First-principles data

With r²SCAN, we obtain for ordered In0.5Al0.5 in P21/m an average volume per atom of 21.2 Å³/atom.
Calculations on CaW2B6 in Immm with r²SCAN yield an average volume per atom of 10.4 Å³/atom.
Calculations on CaMgSn2Al in I-4m2 with PBEsol yield an average volume per atom of 25.3 Å³/atom.
Calculations on AuTaF6 in R-3 with r²SCAN yield an average volume per atom of 16.3 Å³/atom.
With r²SCAN, we obtain for MnPd5Pt6 in Immm an average volume per atom of 15.0 Å³/atom.
With r²SCAN, we obtain for HgGaSe2 in R-3m an average volume per atom of 21.9 Å³/atom.
With r²SCAN, we obtain for VNiP in Pnma an average volume per atom of 11.7 Å³/atom.
With PBEsol, we obtain for Mg2Mn4Se4TeS in Cm an average volume per atom of 25.5 Å³/atom.
With r²SCAN, we obtain for TaCo9Al2 in P4/mmm an average volume per atom of 11.7 Å³/atom.
Calculations on K3TlIn2Cl6 in C2/m with r2SCAN+rVV10 yield an average volume per atom of 31.1 Å³/atom.
Calculations on ScRu2 in P63/mmc with r²SCAN yield an average volume per atom of 16.1 Å³/atom.
With PBEsol, we obtain for V2MoGe2 in P4/mbm (-1% isotropic strain within the (110) plane) an average volume per atom of 14.0 Å³/atom.
With PET-MAD-S 1.6+D3(BJ) (machine-learned potential), we obtain for MgCdSSe in P3m1 (+2% isotropic strain within the (0001) plane) an average volume per atom of 25.9 Å³/atom.
Calculations on antimony(V) selenide in Ama2 with r2SCAN+rVV10 yield an average volume per atom of 30.4 Å³/atom.
With r²SCAN, we obtain for Hf3FeSi3 in C2/m an average volume per atom of 16.0 Å³/atom.
With PBEsol, we obtain for Pb2CdO3 in I4/mmm an average volume per atom of 16.7 Å³/atom.
Calculations on MgPtPd2 in P4/mmm (+2% isotropic strain within the (001) plane) with PBEsol yield an average volume per atom of 15.1 Å³/atom.
With r²SCAN, we obtain for MgPd2In in P4/mmm an average volume per atom of 16.6 Å³/atom.
With r²SCAN, we obtain for octalithium plumbate in R-3 an average volume per atom of 9.2 Å³/atom. In experiments on it, the volume is 9.24 Å³/atom (diffraction).
Calculations on Mg2Co3Ge in P63/mmc with r²SCAN yield an average volume per atom of 13.8 Å³/atom.
With r²SCAN, we obtain for Cu2SiTe2Se in Cmc21 an average volume per atom of 24.1 Å³/atom.
Calculations on MgNi12Ga3 in P4/mmm with r²SCAN yield an average volume per atom of 11.2 Å³/atom.
With r²SCAN, we obtain for TiTaN in Pnma an average volume per atom of 12.8 Å³/atom.
Calculations on TaTeS in P21/m with r2SCAN+rVV10 yield an average volume per atom of 23.3 Å³/atom.